DFT results

We ran r²SCAN on YRh2IrC in P4/mmm and found that its interband ε2 (0.5 eV) is 31, its interband ε2 (0.75 eV) is 35, its interband ε2 (1 eV) is 22, its interband ε2 (1.25 eV) is 19, its interband ε2 (1.5 eV) is 22 and its interband ε2 (2 eV) is 27.
When Pm-3n V3Sb(110) grown on Pnma SrY2O4(001) is calculated with r2SCAN+rVV10 (remark: this method failed a lab check: work of separation), the work of separation is 2.19 J/m².
We ran vdW-DF on BaVAsO6 in P312 (remark: doubtful: it includes the strain energy of another functional's geometry) and found that its formation energy is -2.13 eV per atom.
We ran r²SCAN on K2Pd(CN)4 in No. 14 and found that its electron mass (along a) is 1.0 m_e and its electron mass (along b) is 3.0 m_e.
We ran HSE06 + SOC on holes in the valence band of AgSnAsTe3 in No. 11 and found that its Seebeck coefficient at 900 K (doping 1e+18 per cm³) is -93 μV/K, its Seebeck coefficient at 900 K (doping 1e+19 per cm³) is 122 μV/K, its Seebeck coefficient at 900 K (doping 1e+20 per cm³) is 274 μV/K and its Seebeck coefficient at 900 K (doping 1e+21 per cm³) is 108 μV/K.
Measurements on PbSnO3 (Fd-3m) at ambient pressure find a volume of 15.39 Å³/atom (diffraction). When PbSnO3 in No. 148 (under 6 GPa pressure) is calculated with MS0, the volume is 15.0 Å³ per atom.
We ran r2SCAN+rVV10 with HSE06 band edges on a neodymium atom occupying a zinc lattice site (Nd_Zn) in ordered Mg0.5Zn0.5Se in No. 160 (remark: 4f levels left out) and found that its transition level above valence band (+1/0) is 2.73 eV and its transition level below conduction band (+1/0) is 0.04 eV.
When C2/m NbAs2(20-1) grown on P63/mmc InGaO3(10-12) is calculated with r2SCAN+rVV10 (remark: this method failed a lab check: work of separation), the work of separation is 1.94 J/m².
When Ca2RhGa3 in No. 166 is calculated with r²SCAN, the interband ε2 (0.5 eV) is 86, the interband ε2 (0.75 eV) is 44, the interband ε2 (1 eV) is 26, the interband ε2 (1.25 eV) is 27, the interband ε2 (1.5 eV) is 19 and the interband ε2 (2 eV) is 12.
We ran r²SCAN on Nb4AgSnC2 in No. 187 and found that its calculated band gap with spin-orbit coupling is 0.00 eV.
We ran r²SCAN on ordered LaPd2As1.5Sb0.5 in No. 115 and found that its formation energy is -0.97 eV per atom.
When TiNbP in No. 62 is calculated with r²SCAN, the unscreened plasma energy of free electrons is 3.23 eV, the least unscreened plasma energy over polarisations is 2.92 eV, the lowest plasmon is 20.51 eV, the sunlight absorbed by an opaque piece is 43 %, the daylight through a 10 nm film is 19 % and the width of hyperbolic range is 0.00 eV.